Calculations on InY3N (No. 221) with r²SCAN yield a volume of 22.2 Å³/atom. With rVV10, we obtain for β-tetrathiafulvalene (C6H4S4) (under an applied pressure of 2 GPa) a volume of 12.7 Å³/atom. When C6H4S4 (P-1) at ambient pressure is measured, the volume is 14.46 Å³/atom (100 K, diffraction). Calculations on InCr2MoB4 (No. 47) with HSE yield a volume of 9.9 Å³/atom. With r²SCAN, we obtain for NiZn15 (P-6m2) a volume of 13.6 Å³/atom. Calculations on Cu4Cd3GeBi4 (No. 215) with LDA yield a volume of 21.4 Å³/atom. Calculations on ordered Ta0.5Nb0.5As2 (No. 10) (1/1 superlattice) with GGA-PBEsol yield a volume of 17.7 Å³/atom. With r²SCAN, we obtain for Sc2SeS (R3m) a volume of 19.0 Å³/atom. Calculations on Te7O6F30 (No. 148) with rVV10 yield a volume of 13.9 Å³/atom.